When RbInNpCl6 (space group P42nm) is calculated with r²SCAN+rVV10, the average volume per atom is 36 Å³/atom.
When chalcostibite copper antimony disulfide (r2SCAN+rVV10 optimized structure) is calculated with B3LYP, the calculated energy band gap is 2.0 eV. In the lab, it shows a band gap of 1.5 eV.
We ran r²SCAN+rVV10 on Au(001) on IrO2(100) (rutile structure) and found that its interface separation energy is 1.53 J/m², its Wad (capped at 2γ_metal) is 1.53 J/m², its θc is 84 degrees and its separation between the metal and substrate slabs is 1.68 Å.
When MnGe5Cl12 (space group C2/m) is calculated with r²SCAN+U+rVV10, the Mn atomic magnetic moment μ(Mn) is 4.50 μ_B.
When Ag2ScGe (space group P4/mmm) is calculated with PET-OMat-S (machine-learned potential) (remark: without LO-TO splitting), the highest optical phonon frequency at Γ is 215 1/cm.
We ran r²SCAN + SOC on Ag2SiAs2 (space group I-42d) and found that its spin-splitting energy ΔE (VB) is 0.00 meV, its α (VB spin splitting) is 0.20 eV Å and its spin-orbit-induced spin splitting in the conduction band is 1 meV.
We ran r2SCAN on Ru5Ta4Zr (space group P4/mmm) and found that its position of the reflectivity dip is 700 nm and its reflectance at the dip minimum is 50 %.
When copper(I) hexafluoroantimonate (space group Fm-3m) is calculated with HSE06 (remark: doubtful: it includes the strain energy of another functional's geometry), the heat of formation is -2.1 eV atom⁻¹.
We ran r²SCAN+rVV10 on Fm-3m ScB12(110) on Pnma GeS(001) (remark: this method failed a lab check: work of separation) and found that its work of separation per unit area is 1.55 J/m².
When ytterbium oxysulfide (space group P-3m1) (at a temperature of 600 K) is calculated with r2SCAN, the κ_lat is 6.7 W/mK, the phonon thermal conductivity of the isotopically pure crystal is 6.8 W/mK, the lattice thermal conductivity of a polycrystal with 100 nm grains is 4.7 W/mK, the lattice thermal diffusivity is 2.6 mm²/s, the CV per unit volume is 2.55 MJ/(m³ K) and the heat-capacity-weighted relative anharmonic linewidth (% of phonon frequency) is 2.5.
When Bi5As4S (space group Immm) is calculated with PET-OMat-S (machine-learned potential) (remark: without LO-TO splitting), the highest optical phonon frequency at Γ is 169 1/cm.
When Au4La (space group I4/mmm) is calculated with PET-OMat-S (machine-learned potential), the bulk modulus B0 is 95 GPa.
When Zr4HfN5 (space group I4/m) is calculated with r2SCAN, the calculated energy band gap is 0.0 eV.
When Cs3Ag2ZnF9 (space group P4/mmm) is calculated with r2SCAN, the EFG tensor eigenvalue Vzz for Ag is -4.97 ×10²¹ V/m², the asymmetry parameter of the electric field gradient at Ag is 0.00, the EFG tensor eigenvalue Vzz for Zn is -4.35 ×10²¹ V/m², the asymmetry parameter of the electric field gradient at Zn is 0.00, the Zn quadrupolar coupling magnitude is 12.8 MHz and the highest nuclear quadrupole resonance frequency of zinc is 3.85 MHz.
We ran PBEsol+SOC on NiUP2 (space group P4/nmm) (+1% isotropic strain within the (001) plane) and found that its magnetic moment per atom is 0.2 Bohr magnetons per atom.
When Al14Mg3O24 (space group Cm) is calculated with r2SCAN, the elastic modulus c11 is 383 GPa, the elastic modulus c12 is 90.1 GPa, the elastic modulus c13 is 116 GPa, the elastic modulus c22 is 396 GPa, the elastic modulus c23 is 137 GPa and the elastic modulus c33 is 345 GPa.
We ran r²SCAN+rVV10 on C7H10Al3FNO12P3 (space group P-1) and found that its average Bader volume of N is 11.2 Å³, its average Bader volume of H is 6.0 Å³, its average Bader volume of Al is 3.4 Å³, its average Bader volume of C is 10.1 Å³, its average Bader volume of P is 2.7 Å³ and its average Bader volume of O is 17.1 Å³.
We ran PET-OMAD-S (machine-learned potential) on Sc8B2N2Se3S (space group C2/m) and found that its Hill shear modulus is 81.25 GPa, its Young's modulus (Voigt–Reuss–Hill average) is 196.6 GPa, its VRH Poisson's ratio is 0.210, its polycrystalline longitudinal sound velocity is 7.038 km/s, its transverse acoustic velocity vT in polycrystalline form is 4.264 km/s and its θD from elastic constants is 559.7 K.
When IrCa3Sr (space group C2/m) is calculated with r2SCAN, the width of the photon-energy range with hyperbolic dispersion is 0.00 eV and the mean ε2 over 800–2500 nm (interband only, no Drude term) is 31.
We ran r2SCAN on interstitial Co (Co_{i}) diffusion in gallium oxide (space group C2/m) (β-phase, +1 charge state, unpaired electrons: 2) and found that its barrier to migration in the [0 1 0] direction is 0.15 eV, its upper-bound estimate of the (0 0 1) in-plane migration energy barrier is 1.34 eV and its 3D migration energy Em (upper bound) is 1.43 eV.
When GeSe (space group R-3m) (on the lattice of GeTe) is calculated with rVV10 (remark: without LO-TO splitting), the highest optical phonon frequency at Γ is 199 1/cm. Experiment gives unstrained GeSe (gamma, hexagonal layered, P63mc) a highest zone-centre phonon of 269 cm⁻¹ (Raman spectroscopy).
When Zr2Ni9Al (space group P4/mmm) is calculated with r2SCAN, the EFG tensor eigenvalue Vzz for Zr is 0.46 ×10²¹ V/m², the asymmetry parameter of the electric field gradient at Zr is 0.00, the Zr quadrupolar coupling magnitude is 1.95 MHz, the highest nuclear quadrupole resonance frequency of zirconium is 0.586 MHz, the EFG tensor eigenvalue Vzz for Al is -0.26 ×10²¹ V/m² and the asymmetry parameter of the electric field gradient at Al is 0.00.
When Bi vacancy in Sr4BiI5 (space group C2/m) is calculated with r²SCAN+rVV10 with HSE06 band edges (remark: further charges may be stable), the emission FWHM at room temperature for electron capture in charge state +2 is 0.36 eV.
When Pd(111)/ZrO2(110) (polar orthorhombic hafnia structure) is calculated with r²SCAN+rVV10, the separation between the metal and substrate slabs is 2.06 Å.